{"compound": "Sr3Ga4Ge4", "space_group": "C2/m", "method": "r2SCAN meta-GGA", "elastic constant (C46) [GPa]": -7.6}
{"compound": "MgAl2SiN4(1 0 2) surface", "space_group": "I-42m", "system": "terminated by 2 N over MgAl2Si, from the bulk band edges", "method": "r2SCAN meta-GGA", "surface ionization energy [eV]": 6.08}
{"compound": "Co(0001)/HfO2(101) (tetragonal zirconia structure) interface", "method": "r2SCAN+rVV10", "spacing [Å]": 1.61}
{"compound": "Ca3Ga2Ge2", "space_group": "Immm", "method": "r2SCAN meta-GGA", "field gradient Vzz (Ga) [×10²¹ V/m²]": -3.04, "field gradient's asymmetry (Ga)": 0.50, "quadrupole coupling size (Ga) [MHz]": 12.6, "highest NQR line (Ga) [MHz]": 6.53, "field gradient Vzz (Ge) [×10²¹ V/m²]": -3.96, "field gradient's asymmetry (Ge)": 0.49}
{"compound": "ZrGeTe", "space_group": "P4/nmm", "method": "HSE06 hybrid DFT", "calculated band gap with spin-orbit coupling [eV]": 0.00, "lab value": "band gap = 0 eV (tetragonal ZrSiS-type (PbFCl-type), metallic, no gap)"}
{"compound": "AgTaS3", "space_group": "Cmcm", "method": "r2SCAN meta-GGA", "elastic constant (C11) [GPa]": 188, "elastic constant (C12) [GPa]": 41.6, "elastic constant (C13) [GPa]": 52.2, "elastic constant (C22) [GPa]": 116, "elastic constant (C23) [GPa]": 74.8, "elastic constant (C33) [GPa]": 239}
{"compound": "Cr5NiTe8", "space_group": "P2/m", "method": "PET-OMat-S (machine-learned potential)", "energy of formation [eV per atom]": -0.19}
{"compound": "Ni3Ga3Ge2", "space_group": "R3m", "method": "r2SCAN meta-GGA", "shear modulus [GPa]": 59}
{"compound": "RbBe4As3", "space_group": "P4/mmm", "method": "DFT (PBEsol)", "bulk modulus [GPa]": 48}
{"compound": "Ag3PbF7", "space_group": "Cm", "method": "r2SCAN meta-GGA", "electrons per atom (filled shells, Ag 4d)": 9.9, "band centre from the valence band top (filled shells, Ag 4d) [eV]": -0.92, "electrons per atom (filled shells, Pb 6s)": 0.8, "band centre from the valence band top (filled shells, Pb 6s) [eV]": -8.29, "electrons per atom (filled shells, Pb 6p)": 0.7, "band centre from the valence band top (filled shells, Pb 6p) [eV]": -5.21}
{"compound": "Y6Sc2Ag", "space_group": "P4_2/mnm", "method": "r2SCAN meta-GGA", "mean Bader basin volume (Y) [Å³]": 25.8, "mean Bader basin volume (Sc) [Å³]": 36.7, "mean Bader basin volume (Ag) [Å³]": 38.1}
{"compound": "W3Ge", "space_group": "Pm-3n", "system": "no spin", "method": "r2SCAN meta-GGA", "volume [Å³ per atom]": 15.3}
{"compound": "ZrPt6Zn", "space_group": "P4/mmm", "method": "r2SCAN meta-GGA", "bulk modulus [GPa]": 236}
{"compound": "Ba3TiS5", "space_group": "I4/mcm", "system": "substitutional potassium impurity at the barium site (K_Ba), site 8h at 0.16 0.66 0", "method": "r2SCAN+rVV10 with HSE06 band edges", "unpaired electrons (charge +1)": 0.00, "unpaired electrons (charge 0)": 1, "unpaired electrons (charge -1)": 0.00}
{"compound": "C9H10N4S2", "space_group": "P-1", "system": "hydrogen vacancy defect (Vac_H), site 2i at 0.13 0.06 0.0, in equilibrium with the phases into which the crystal would decompose", "method": "r2SCAN+rVV10 with HSE06 band edges", "remark": "further charges may be stable", "formation energy with Fermi level in mid gap [eV]": 1.13}
{"compound": "Sc3Sb2P", "space_group": "Fddd", "method": "r2SCAN meta-GGA", "states at the Fermi level per eV per atom of its element (Sc 3d)": 0.19, "states at the Fermi level per eV per atom of its element (Sb 5s)": 0.001, "states at the Fermi level per eV per atom of its element (Sb 5p)": 0.11, "states at the Fermi level per eV per atom of its element (P 3p)": 0.048}